{"compound": "Rh2RuO6", "space_group": "No. 136", "method": "PBEsol", "ρ [g cm⁻³]": 7.25, "DOS at the Fermi level [per eV per atom]": 0.42}
{"compound": "ScZrP2", "space_group": "No. 166", "method": "r²SCAN", "E_form [eV per atom]": -1.63}
{"compound": "ZrIn3", "space_group": "No. 139", "method": "r2SCAN, from the optical spectrum", "intraband plasma frequency [eV]": 4.10}
{"compound": "ScInGaN3", "space_group": "No. 156", "method": "PBE", "K0 [GPa]": 191}
{"compound": "HfAu2Al", "space_group": "Fm-3m", "method": "LDA", "E_form [eV per atom]": -0.59}
{"compound": "SrSi2", "space_group": "P4132", "system": "Ga substituting for Si, 1 in 16", "method": "PBEsol", "remark": "doubtful", "energy of substitution [eV]": -0.11}
{"compound": "Ag6SbAsS6", "space_group": "No. 146", "method": "an independent-particle absorption spectrum (r2SCAN, shifted to HSE06's gap)", "electronic contribution to the relative permittivity at the independent-particle level": 7.41, "long-wavelength birefringence in the independent-particle approximation": 0.155, "static refractive index in the independent-particle approximation": 2.72, "polarization anisotropy of the absorption onset [eV]": 0.14, "calculated absorption onset offset E_onset − Eg [eV]": 0.71}
{"compound": "L12 scandium trialuminide", "system": "at 5 GPa", "method": "LDA", "remark": "without LO-TO splitting", "highest phonon wavenumber at q = 0 (without LO–TO splitting) [1/cm]": 371}
{"compound": "HfSiC2", "space_group": "No. 156", "method": "r²SCAN", "remark": "doubtful", "E_form [eV per atom]": -0.21}
{"compound": "Ag4TiS4", "space_group": "No. 121", "method": "r2SCAN+rVV10", "magnetic moment [Bohr magnetons per atom]": 0.00}
{"compound": "Al6C3N2", "space_group": "No. 166", "method": "r²SCAN", "magnetic moment [Bohr magnetons per atom]": 0.00}
{"compound": "BaSnP2S6", "space_group": "No. 4", "method": "r2SCAN+rVV10", "pressure derivative of the average refractive index (dn/dP) [10⁻³ per GPa]": 66.50, "largest stress-optical coefficient [per TPa]": 19, "largest longitudinal-mode acousto-optic figure of merit [10⁻¹⁵ s³/kg]": 167.94, "maximum n⁷p²/(ρv) for Brillouin scattering [10⁻⁹ m² s/kg]": 3254}
{"compound": "LiPbF3", "space_group": "Pm-3m", "system": "on the lattice of LiBaF3", "method": "PBEsol", "frequency of the lowest Γ-point optical mode (negative values denote imaginary frequencies) [1/cm]": -117.0}
{"compound": "HfTaN2", "space_group": "No. 187", "method": "PBEsol", "density of electronic states g(E) within roughly 0.2 eV on either side of the Fermi level [states/eV per atom]": 0.320, "mean Fermi speed [10⁵ m/s]": 4.974, "directionally averaged bare plasma frequency [eV]": 4.539, "basal-plane Drude plasma energy ħω_p [eV]": 3.694, "Drude plasma energy ħω_p along the c axis [eV]": 5.874, "(ρλ)_avg over directions [10⁻¹⁶ Ω m²]": 12.97}
{"compound": "Na3Sr9P7", "space_group": "No. 174", "method": "HSE06", "calculated electronic band gap [eV]": 1.77}
{"compound": "NbSe2Br2", "space_group": "No. 12", "method": "r²SCAN", "effective electron mass mn* in the direction of lowest mass [m_e]": 0.27, "maximum directional electron effective mass [m_e]": 7.72, "electron density-of-states effective mass [m_e]": 4.86, "energy separation to the next conduction band at the CBM [eV]": 1.00, "smallest splitting between the lowest and next conduction bands near the conduction band minimum [eV]": 0.77, "lowest hole effective mass in any crystal direction [m_e]": 0.91}
{"compound": "ZrZn", "space_group": "Pm-3m", "method": "linear response in PBEsol", "electron-phonon interaction constant λ": 0.10}
{"compound": "CsHgInF6", "space_group": "No. 47", "method": "r2SCAN+rVV10", "ρ [g cm⁻³]": 4.99, "energy relative to competing phases [meV atom⁻¹]": 82, "cohesion energy [eV per atom]": 3.52}
{"compound": "cubic BaSnO3", "space_group": "Pm-3m", "experiment": "highest zone-centre phonon 723 cm⁻¹ (cubic perovskite, single crystal, LO3 mode, flux-grown, far-IR spectroscopy)", "method": "r²SCAN", "remark": "without LO-TO splitting", "highest phonon wavenumber at q = 0 (without LO–TO splitting) [1/cm]": 615}
{"compound": "FeCoPtNi", "space_group": "No. 99", "experiment": "Fe0.25Co0.25Ni0.25Pt0.25 (alloy, Fm-3m): saturation moment per atom 1.464 μB (magnetization isotherm at 50 K)", "method": "PBE", "magnetic moment [Bohr magnetons per atom]": 1.41}
{"compound": "Si4C3Ge", "space_group": "No. 186", "system": "neutral Si-on-C antisite defect, 32-atom cell, from the pure elements", "method": "PET-OMat-S (machine-learned potential)", "ΔEf [eV]": 1.73}
{"compound": "NaSH", "space_group": "R3m", "experiment": "NaSH (R-3m): formation enthalpy -237.23 kJ/mol (298 K)", "method": "HSE06+D3", "E_form [eV per atom]": -0.82}
{"compound": "CdN2", "space_group": "Pnnm", "system": "no spin", "method": "r2SCAN+rVV10", "ρ [g cm⁻³]": 6.17, "cohesion energy [eV per atom]": 3.23, "DOS at the Fermi level [per eV per atom]": 0.305}
{"compound": "BaPb2Sn2Te5", "space_group": "No. 12", "system": "temperature: 300", "method": "PET-OMAD, anharmonic (SCPH), static frequency at 300 K (on a structure that the potential relaxed and DFT didn't)", "static frequency of the lowest-lying zone-centre optic mode at 300 K by SCPH with a machine-learning interatomic potential [1/cm]": 24}
{"compound": "α-germanium telluride", "system": "+2% biaxial strain in the (11-20) plane", "experiment": "unstrained GeTe (R3m): density 6.14 g/cm³; unstrained GeTe (rhombohedrally distorted NaCl type, R3m): a = 4.19, c = 10.6 Å", "method": "PBEsol", "a [Å]": 4.214, "c-axis lattice parameter [Å]": 10.68, "ρ [g cm⁻³]": 6.161, "average nearest-neighbor distance [Å]": 2.829, "shortest Ge nearest-neighbour distance [Å]": 2.829, "distance from germanium to the furthest atom in its first coordination sphere [Å]": 3.227}
{"compound": "Tl2ScInSe4", "space_group": "No. 10", "method": "r2SCAN+rVV10", "ρ [g cm⁻³]": 6.98, "energy relative to competing phases [meV atom⁻¹]": 28, "cohesion energy [eV per atom]": 3.83, "DOS at the Fermi level [per eV per atom]": 0.03}
{"compound": "zinc-blende ZnSe", "space_group": "F-43m", "system": "-2.4% biaxial strain in the (001) plane", "experiment": "unstrained ZnSe (F-43m): volume 22.76 Å³/atom (diffraction)", "method": "PBE+D3", "volume per atom [Å3/atom]": 22.2}
{"compound": "SiGe", "space_group": "No. 194", "method": "HSE06@PBE", "calculated smallest direct gap [eV]": 1.337}
{"compound": "K2UTcO6", "space_group": "No. 2", "method": "r²SCAN", "magnetic moment [Bohr magnetons per atom]": 0.00}
{"compound": "tin telluride", "space_group": "No. 194", "experiment": "SnTe (Fm-3m): volume 31.55 Å³/atom (diffraction)", "method": "r2SCAN+rVV10", "volume per atom [Å3/atom]": 32.2}
{"compound": "YAgBi2", "space_group": "No. 129", "method": "r2SCAN+rVV10", "maximum directional plasma frequency ωp,max [eV]": 5.41, "ωp,mid/ωp,min": 1.8}
{"compound": "YFe2Al2", "space_group": "No. 139", "method": "r²SCAN", "E_form [eV per atom]": -0.12}